DFT results

[r²SCAN] K6BiF12 in R-3: saturation magnetisation μ_0M_s = 0.029 T, spin polarization P at the Fermi energy = -100 %
[r²SCAN] tetragonal Zr₂Pt₉Cu in P4/mmm, #123: shear modulus = 86.9 GPa, modulus of elasticity = 232 GPa, Poisson ratio = 0.34, ρ_calc = 17.7 g cm⁻³, bulk modulus = 238 GPa, universal anisotropic index = 0.38
[r²SCAN] orthorhombic Sc₃Ru in Cmcm, #63, Ru-99 Moessbauer spectrometry: Ru Mössbauer isomer shift with respect to ruthenium metal = 0.29 mm/s, nuclear quadrupole coupling constant of ruthenium = 0.32 mm/s, EFG tensor eigenvalue Vzz for Ru = 4.14 ×10²¹ V/m², EFG asymmetry (Ru) = 0.41
[r²SCAN] orthorhombic Fe₃Sn₂ in Pnma, #62, Sn-119 Moessbauer spectrometry: mean isomer shift δ with respect to CaSnO₃ or SnO₂ = 1.71 mm/s
[r2SCAN+U] monoclinic Li₄CoRuO₆ in C2, #5: atomic volume = 8.5 Å³ per atom
[r²SCAN] monoclinic Y₃Ag₂Si₄ in C2/m, #12: Fermi-level DOS projected onto Y 4d orbitals (per eV per Y atom) = 0.70, Fermi-level DOS projected onto Ag 4d orbitals (per eV per Ag atom) = 0.047, Fermi-level DOS projected onto Si 3p orbitals (per eV per Si atom) = 0.13
[r²SCAN] triclinic zinc ultraphosphate (ZnP₄O₁₁) in P1̄, #2: atomic volume = 12.4 Å³ per atom; vs measured: ZnP4O11 (P21/c): volume = 12.82 Å³/atom (diffraction)
[r²SCAN] orthorhombic Cr₂CoIr in Pmm2, #25: EFG tensor eigenvalue Vzz for Co = 1.92 ×10²¹ V/m², EFG asymmetry (Co) = 0.56, Co quadrupolar coupling magnitude = 19.5 MHz, max. NQR freq. (Co) = 4.04 MHz